Calculated properties

- body-centered tetragonal In, +1.5% biaxial strain in the (110) plane: PBEsol (remark: doubtful) energy relative to the unstrained cell 0.445 meV/atom
- HfTe3 [P21/m]: r2SCAN+rVV10 calculated band gap 0.00 eV
- N-melilite (Y2Si3N4O3), substitutional Al impurity at the Si site (next to 4 N), 1 in 12: PBEsol (remark: doubtful) net spin moment of the cell 0.001 μB, largest spin moment on one atom 0.000 μB
- cubic CaF2 [Fm-3m], at 20 GPa: LDA volume 11.0 Å³ per atom; vs measured: CaF2 (Fm-3m) at ambient pressure: volume 13.59 Å³/atom (diffraction)
- rhombohedral Ba2HfPoO6 [R-3]: r2SCAN formation energy -2.78 eV per atom
- monoclinic Cd(IO3)2 [C2/c]: a hybrid's calculation of manganese's light (HSE06 ΔSCF on r2SCAN+U's structure, scaled to measurement) energy of Mn²⁺'s emission 2.37 eV
- hexagonal CaAuP [P-6m2]: r2SCAN magnetic moment 0.00 μB per atom
- trigonal K4B3N3 [P321]: r2SCAN formation energy -0.78 eV per atom
- trigonal Y2O3 [P-3m1], on the lattice of La2O3: HSE06 calculated band gap 5.01 eV; vs measured: unstrained Y2O3 (Ia-3): band gap 5.6 eV (approximate value)
- monoclinic IrI2Cl [C2/m]: r2SCAN+rVV10 static dielectric constant 6.3
- trigonal PtS2 [P-3m1], two-dimensional crystal, 3 layers: SevenNet-0+D3(BJ) (machine-learned potential) cleavage energy 0.62 J/m²
- LuTaO4 [P21]: PBE density 10.09 g/cm³, energy above competing phases 72 meV/atom, cohesive energy 7.28 eV/atom; vs measured: LuTaO4 (phase not stated): density 9.75 g/cm³
- rhombohedral Lu3Mg2CrS8 [R-3m]: r2SCAN volume 22.3 Å³ per atom
- NbFe2B4 [Immm]: r2SCAN formation energy -0.45 eV per atom
- orthorhombic NbCoB2 [Pnma], no spin: r2SCAN bulk modulus 297 GPa
- ScFeP [Pnma]: r2SCAN density 5.05 g/cm³, energy above competing phases 62 meV/atom, cohesive energy 5.09 eV/atom, states at Fermi level 0.19 per eV per atom
- cubic LiAgSe [F-43m]: HSE06 calculated least direct gap 1.20 eV
- hexagonal ZnSe [P6_3/mmc]: PBE (remark: doubtful) density of states within about 0.2 eV of the Fermi level 0.092 states/eV per atom
- orthorhombic FeCoIr2 [Pmma]: r2SCAN largest atomic moment 3.11 μB, magnetisation 0.00 T, size of the spin polarisation at Fermi level 0.0 %, lead of parallel spins over the best other order -109 meV per magnetic atom
- CdO [Fm-3m], at 4 GPa: PBE volume 13.4 Å³ per atom; vs measured: CdO (Fm-3m) at ambient pressure: volume 12.94 Å³/atom (diffraction)
- trigonal KAgSc2O4 [P-3m1]: DD-r2SCANH with spin-orbit coupling excess of the least direct gap over the band gap by DD-r2SCANH 0.13 eV
- D022 VAl3 [I4/mmm]: PET-OMAD-S (machine-learned potential) (remark: without LO-TO splitting) highest zone-center phonon 380 cm⁻¹
- tetragonal Nb2FeB2 [P4/mbm]: r2SCAN formation energy -0.66 eV per atom
- tetragonal Ca4CdO5 [I4/m], carriers: electrons: full matrix elements in PBEsol, on HSE06's bands electron mobility from full matrix elements 120 cm²/(V s)
- monoclinic La3GeI5 [P2_1/m]: a calculation of effective masses (r2SCAN on HSE06+D3's structure, without spin-orbit coupling) (remark: or more) hole mass in the heaviest direction 50 mₑ
- half-Heusler LiZnAs [F-43m], -3% biaxial strain in the (001) plane, other dimensions held: LDA energy relative to the unstrained cell 16.01 meV/atom, mean in-plane stress, positive in tension -5.521 GPa
- LiMg2Si [F-43m]: r2SCAN magnetic moment 0.00 μB per atom
- hexagonal ScAuGe [P-6m2]: r2SCAN density 9.36 g/cm³, cohesive energy 4.55 eV/atom, states at Fermi level 0.13 per eV per atom
- L21 ScPt2Sn: MS2 volume 17.4 Å³ per atom; vs measured: volume 17.28 Å³/atom (diffraction)
- rock-salt YSb [Fm-3m]: PBE volume 30.0 Å³ per atom; vs measured: volume 29.28 Å³/atom (diffraction)
- ZrMn6Sn6 [P6/mmm]: r2SCAN+rVV10 density 7.82 g/cm³, energy above competing phases 1 meV/atom, cohesive energy 3.84 eV/atom, states at Fermi level 0.78 per eV per atom
- body-centered cubic Mo, +1.6% biaxial strain in the (001) plane, other dimensions held: r2SCAN resistivity from phonons at 300 K (in the basal plane) 6.226 μΩ cm, resistivity from phonons at 300 K (along c) 6.145 μΩ cm, electron-phonon coupling constant λ 0.442, electrons' mean free path at 300 K 12.17 nm; vs measured: unstrained Mo (Im-3m): resistivity 5.2 μΩ cm (bulk), resistivity 5 μΩ cm (bulk); unstrained Mo (bcc, Im-3m): electron–phonon coupling constant 0.41 (by McMillan's formula, from McMillan equation with mu* = 0.13)